DFT results

TaIr<sub>2</sub>Cu (space group I4/mmm, no. 139), biaxially strained by +1.6% in the (001) plane; HSE06; volume: 14.5 Å³ per atom
La<sub>5</sub>C (space group R-3m, no. 166); r²SCAN+D3(BJ); volume: 31.9 Å³ per atom
FeTl<sub>3</sub> (space group P4<sub>2</sub>/mnm, no. 136); PBEsol; volume: 23.3 Å³ per atom
C<sub>4</sub>H<sub>4</sub>BrKN<sub>2</sub>O<sub>3</sub> (space group P2<sub>1</sub>/c, no. 14); r²SCAN+rVV10; volume: 12.3 Å³ per atom [observed: volume 12.91 Å³/atom (298 K, diffraction)]
YNi<sub>4</sub>Cd (space group F-43m, no. 216); r2SCAN; volume: 14.1 Å³ per atom
RbMnZnH<sub>6</sub> (space group P-6m2, no. 187); r2SCAN; volume: 11.6 Å³ per atom
TaTi (space group P4/nmm), +1.5% biaxial strain in the (100) plane; PBEsol; volume: 17.3 Å³ per atom
MnRu<sub>4</sub>Ga<sub>3</sub> (space group R-3m, no. 166); r2SCAN (remark: not the ground state); volume: 13.4 Å³ per atom
AgZn<sub>3</sub>InS<sub>5</sub> (space group P1, no. 1), P = 2 GPa; PBEsol; volume: 20.4 Å³ per atom
La2Au7Zn12 (space group P-3); r2SCAN; volume: 18.6 Å³ per atom
SiN<sub>2</sub>O<sub>7</sub> (space group P-1, no. 2); r²SCAN+rVV10; volume: 12.9 Å³ per atom
Ac<sub>3</sub>GeTe<sub>2</sub> (space group I4/mmm, no. 139); r²SCAN+rVV10; volume: 36.6 Å³ per atom
Sc<sub>2</sub>SnTe<sub>4</sub> (space group R-3m, no. 166); vdW-DF3-opt2; volume: 30.3 Å³ per atom
R-diniobium pentoxide, biaxially strained by -2% in the (010) plane; PBEsol; volume: 13.5 Å³ per atom [observed: unstrained Nb2O5 (C2/m): volume 14.64 Å³/atom (diffraction)]
Sr<sub>2</sub>V<sub>0.5</sub>Mn<sub>0.5</sub>O<sub>4</sub> (space group I4/mmm, no. 139), chemically disordered alloy; r²SCAN+U; volume: 13.2 Å³ per atom
Ni<sub>2</sub>Co<sub>3</sub>RuSi<sub>4</sub> (space group C2/m, no. 12); GFN1-xTB (tight binding); volume: 12.9 Å³ per atom
Sr<sub>5</sub>Rh<sub>14</sub>B<sub>10</sub> (space group Fmmm, no. 69); r2SCAN; volume: 13.8 Å³ per atom [observed: volume 13.74 Å³/atom (diffraction)]
C<sub>3</sub>H<sub>12</sub>Ga<sub>2</sub>N<sub>2</sub>Se<sub>7</sub> (space group P2<sub>1</sub>, no. 4); r²SCAN+rVV10; volume: 14.4 Å³ per atom [observed: volume 14.55 Å³/atom (293 K, diffraction)]
Ir<sub>2</sub>SnP<sub>2</sub>Te (space group Pc, no. 7); HSE06; volume: 18.5 Å³ per atom
ScNi2 (space group Fd-3m), +2% uniaxial strain along [001]; r2SCAN; volume: 13.5 Å³ per atom [observed: unstrained ScNi2 (Fd-3m): volume 13.72 Å³/atom (diffraction)]
osmium tetraoxide (OsO<sub>4</sub>) (space group C2/c, no. 15); PET-OMat (a learned potential that was trained on PBE), at its own relaxed structure and not DFT's; volume: 19.4 Å³ per atom [observed: OsO4 (C2): volume 16.43 Å³/atom (diffraction)]
TiMnAl (space group Amm2, no. 38); r2SCAN; volume: 15.2 Å³ per atom
LaNi<sub>3</sub>Cu<sub>2</sub> (space group P6/mmm, no. 191); HISS+SOC; volume: 14.6 Å³ per atom
Bi<sub>7</sub>AsO<sub>12</sub> (space group Pm, no. 6); r2SCAN; volume: 16.9 Å³ per atom
IrMo<sub>3</sub>Te<sub>5</sub> (space group P-1, no. 2); r²SCAN+rVV10; volume: 27.4 Å³ per atom
NiAs-type PtSn; r2SCAN; volume: 20.3 Å³ per atom [observed: volume 19.91 Å³/atom (diffraction)]
B2 PdAl (space group Pm-3m, no. 221), biaxially strained by +1.2% in the (001) plane; PBEsol (remark: doubtful: the k-mesh, or the interpolation on it, may be too coarse); volume: 14.2 Å³ per atom
TlErCr<sub>2</sub>O<sub>8</sub> (space group P-3m1, no. 164); r2SCAN; volume: 17.7 Å³ per atom
Tm<sub>4</sub>OsTe (space group Pnma, no. 62); r2SCAN; volume: 25.3 Å³ per atom
ordered Ge<sub>2.5</sub>Sn<sub>1.5</sub>C<sub>3</sub> (space group Cm, no. 8); PBEsol; volume: 16.0 Å³ per atom
RbLiNpSe<sub>3</sub> (space group P2<sub>1</sub>/m, no. 11); r²SCAN+rVV10; volume: 29.5 Å³ per atom
Ni<sub>2</sub>Co(PO<sub>4</sub>)<sub>2</sub> (space group P2<sub>1</sub>, no. 4); r²SCAN+U; volume: 10.9 Å³ per atom